Computed values

Ge33.33O66.67 glass (at.%), Li in an interstitial position, mean over sites
functional: r2SCAN
remark: the same calculation in HSE06 failed its lab check; a learned potential made the glass
(1+/0) CTL above the VBM: 3.91 eV

hydrogen fluoride (Fm-3m), at 1.5 GPa
functional: HSE06
theoretical direct gap E_g,dir: 5.147 eV
median of the optical transition energies: 10.30 eV

B1 hafnium(III) nitride, at 300 K
functional: r2SCAN
remark: metallic, and in good metals electrons carry most of the heat; the lattice part leaves out scattering by electrons, so may be too high
electronic thermal conductivity κ_e at 300 K estimated using the Wiedemann-Franz law: 47 W/m-K
phononic part of the thermal conductivity: 120 W/m-K
lattice contribution to thermal conductivity in the isotopically pure limit: 150 W/m-K
lattice thermal conductivity at a grain size of 100 nm: 33 W/m-K
lattice thermal diffusivity (D_lat): 43 mm²/s
volumetric heat capacity at constant volume: 2.86 MJ/(m³ K)
heat-capacity-weighted anharmonic linewidth-to-frequency ratio in percent: 0.14
observed: thermal conductivity = 21.8 W/(m K) (B1)

Hg1 Pt1 (P4/mmm)
functional: revTPSS
lattice parameter a: 2.977 Å
lattice parameter c: 3.862 Å
observed: a = 2.971, c = 3.825 Å (diffraction)

Cl2 Nd2 O7 Ta2 (C2/m)
functional: GW (G0W0@r2SCAN)
remark: 4f levels left out
theoretical VBM–CBM gap: 5.08 eV

(HfO2)0.876(Ta2O5)0.124 glass
functional: r2SCAN+rVV10
remark: a learned potential made the glass
dielectric constant (electronic part): 4.39
ε(0): 20.5

Cu2 Fe1 Ga3 (P4/mmm)
functional: r2SCAN
remark: doubtful: a missing or small moment may come from starting with too little spin, or none
DOS within ~0.4 eV of E_F: 0.273 states/eV per atom

Fe3 Rh1 (P4/mmm)
functional: r2SCAN
reflectance trough wavelength: 480 nm
reflectance at the dip minimum: 52 %

Hf4TiC2N3 (Immm), (010) surface, 9.0 Å film
functional: PBEsol
WF: 2.96 eV

C6 Hf2 Ta3 V1 (P3m1), neutral Ta vacancy (site 2 of 3), 48-atom cell
functional: r2SCAN+SOC
DOS within ~0.4 eV of E_F: 0.261 states/eV per atom

KLaS2(10-14)/Y3Al5O12(100) stack
functional: r2SCAN+rVV10 with HSE06 band edges
valence band lineup (KLaS2 measured from Y3Al5O12): 1.55 eV
conduction band lineup (KLaS2 measured from Y3Al5O12): -1.25 eV

CaTi2O5 (Pbam), interstitial O, in the growth that favours it most
functional: r2SCAN with HSE06 band edges
remark: further charges may be stable
defect formation energy ΔH_D,q (q = +3, E_F = E_V): -0.48 eV
defect formation energy ΔH_D,q (q = +2, E_F = E_V): 0.23 eV
defect formation energy ΔH_D,q (q = +1, E_F = E_V): 1.22 eV
defect formation energy ΔH_D,q (q = 0, E_F = E_V): 2.18 eV
defect formation energy ΔH_D,q (q = -1, E_F = E_V): 4.75 eV
defect formation energy ΔH_D,q (q = -2, E_F = E_V): 6.88 eV

CdI2/PtO2 bilayer
functional: r2SCAN+rVV10 with HSE06 band edges
remark: this method failed a lab check: barrier for holes
valence band lineup (PtO2 measured from CdI2): -1.48 eV

Cl6 Hg3 Np1 Se2 (C2/m)
functional: r2SCAN+U
hull distance: 45 meV/atom
density ρ: 5.65 g/cm³

CsCa(N3)3·H2O (P-1)
functional: r2SCAN
elastic tensor component C24: 0.4 GPa
elastic tensor component C25: 2.4 GPa
elastic tensor component C26: 1.6 GPa
elastic tensor component C34: -2.6 GPa
elastic tensor component C35: 1.6 GPa
elastic tensor component C36: 1.7 GPa

Ni69La25P6 glass
functional: r2SCAN
remark: a learned potential made the glass
density ρ: 7.71 g/cm³

tetragonal scheelite lutetium orthoniobate, Zr incorporated on the Lu sublattice
functional: r2SCAN with HSE06 band edges
remark: further charges may be stable
0–0 transition energy for hole capture starting from charge state 0: 4.38 eV
lattice relaxation energy for hole capture by the 0 charge state: 0.84 eV
mean phonon energy E_ph for capture of a hole by the 0 charge state: 77 meV
HR factor S, lower limit (h⁺ capture, charge state 0): 10.9
classical nonradiative hole-trapping barrier (defect charge 0 before capture): 3.75 eV
photoluminescence peak energy for radiative recombination of a valence-band hole with the defect in charge state 0: 3.54 eV

TlInBiH (P3m1)
functional: r2SCAN
remark: doubtful: it includes the strain energy of another functional's geometry
formation energy from the elements: 0.07 eV per atom

Na4 O6 Sb1 Sc1 (C2)
functional: r2SCAN
electron band mass: 0.50 m_0

Tb5 Tl3 (I4/mcm), (100) face, outermost layer Tb, subsurface Tl
functional: r2SCAN
perpendicular relaxation of the outermost terbium atoms away from the slab's central plane: -0.16 Å

B2 Be2 Ca1 F1 K1 O6 (P-31c), at 600 K
functional: r2SCAN
intragranular κ_lat along the a axis (grain size 100 nm): 3.0 W/m-K
b-axis lattice thermal conductivity of a single 100 nm grain: 3.0 W/m-K
lattice thermal conductivity along the c axis within a single 100 nm grain: 1.8 W/m-K

LaRh3Bi (Imma)
functional: r2SCAN
theoretical energy gap including spin-orbit interaction: 0.00 eV

Sb2Te(0001)/Mo3Si(111) stack
functional: r2SCAN+rVV10
ideal work of separation: 2.76 J m-2
minimum distance across the interface d_min: 2.71 Å
contact potential: 0.75 eV

Cu2 Hf1 Te3 (C2/m), Cu self-interstitial
functional: r2SCAN with HSE06 band edges
(1+/0) CTL above the VBM: 0.49 eV
(1+/0) CTL below the CBM: 0.06 eV

In(110)/Sr3SiO(010) stack, lattice match 2
functional: r2SCAN+rVV10
remark: this method failed a lab check: work of separation
ideal work of separation: 1.33 J m-2

Ge1 Rh1 Ta1 (F-43m)
functional: r2SCAN
phonon cutoff frequency: 281 cm⁻¹
zone-center wavenumber ν_LO of the highest longitudinal mode: 281 cm⁻¹
first moment of the normalized phonon density of states: 179 cm⁻¹
Debye temperature from the mean phonon frequency: 344 K
widest phononic band gap: 0 cm⁻¹
ZPE: 33.4 meV/atom

Cl1 H2 Lu1 O2 (P21/m), at 300 K
functional: r2SCAN+rVV10
intragranular κ_lat along the a axis (grain size 100 nm): 3.6 W/m-K
b-axis lattice thermal conductivity of a single 100 nm grain: 6.4 W/m-K

Ag1 V1 Zr1 (P4/nmm), at 2.5 GPa
functional: WC
DOS within ~0.2 eV of E_F: 0.815 states/eV per atom

La2 O9 Si3 (P63/m), (0001) face, outermost layer La, subsurface 3 O
functional: r2SCAN
direction-averaged surface stress (tensile positive): -1.9 N/m

Ba4 O10 Ti3 (Fmm2), Ti self-interstitial
functional: r2SCAN with HSE06 band edges
remark: further charges may be stable
number of singly occupied orbitals in the +4 charge state: 0.00
number of singly occupied orbitals in the +3 charge state: 1

Ni1 Pd1 Pt2 Sc4 (R-3m)
functional: r2SCAN
density ρ: 8.813 g/cm³
mean nearest-neighbour (NN) spacing: 2.779 Å
lattice parameter a: 4.609 Å
lattice parameter c: 22.58 Å
mean Ni-site bond distance (CN = 8): 2.798 Å

Mg1 Zn2 Zr1 (Fm-3m)
functional: MACE-MPA-0 (machine-learned potential)
average volume per atom: 17.5 A^3/atom